Calculated properties

[DFT (PBEsol)] MgNb2Si2 in P4/mbm, #127, wavelength: 633, thickness: 10: color coordinate b* = 1, chroma C* = 4, planar-surface αs = 51 %, luminous transmittance in daylight (10 nm film) = 19 %, hyperbolic window width ΔE = 0.00 eV, difference in reflectivity between polarization directions at a wavelength of 633 nm = 6 points
[r²SCAN+rVV10] LiMgPtSb in F-43m, #216, (110)-oriented surface: surface formation energy = 0.63 J m⁻²
[DFT (PBE)] Ba2TiOF6 in Cc, #9: V/N = 16.0 Å³ per atom; vs measured: volume = 15.49 Å³/atom (diffraction)
[DFT (r2SCAN)] LuAlF6 in P-31c, #163: calculated energy gap = 7.97 eV
[Boltzmann equation in r²SCAN] MgAs2O6 in P-31m, #162, temperature: 300: isotropic average of the lattice thermal conductivity at 300 K at the r2SCAN level = 19.5 W m-1 K-1, lattice thermal conductivity along the least conductive direction at 300 K (BTE, r2SCAN) = 9.31 W m-1 K-1, ratio of κL in the most conductive direction to that in the least conductive at 300 K (Boltzmann transport, r²SCAN) = 2.65, mean fractional phonon linewidth at T = 300 K from r²SCAN Boltzmann transport calculations = 0.9 %, ratio of coherence conductivity κc to total lattice thermal conductivity κL at 300 K (BTE with the r2SCAN functional) = 1 %
[VASP (HSE06 on PBE+U geometries)] Ga17In19N36:Ca (10 nm thick): energy of the defect level above the VB edge = 0.5157 eV, log₁₀ of the Shockley-Read-Hall (SRH) carrier lifetime = -7.48 s, log10 of the IQE at an injection current density of 10 A/cm² = 0.703 %
[r²SCAN+rVV10] LiSi2BO6 in C2, #5: magnetic moment per atom = 0.00 μB per atom
[DFT (PBEsol)] CaC2-I, -3% axial strain in the [110] direction: calculated minimum direct band gap = 1.946 eV
[GW (G0W0@PBEsol)] B3 ZnO: calculated energy gap = 1.83 eV; vs measured: band gap = 3.27 eV (zinc blende)
[DFT (r2SCAN)] KAlTiO4 in P31c: V/N = 16.3 Å³ per atom
[r²SCAN, of the electrons alone, at long wavelengths] KBrF4 in I4/mcm, #140: optical anisotropy Δn = 0.095, n = 1.518
[r²SCAN+U] Cr3TeBr7 in P3m1, #156: ρ = 4.46 g/cm3, E_hull (compound itself excluded from the hull) = 9 meV/atom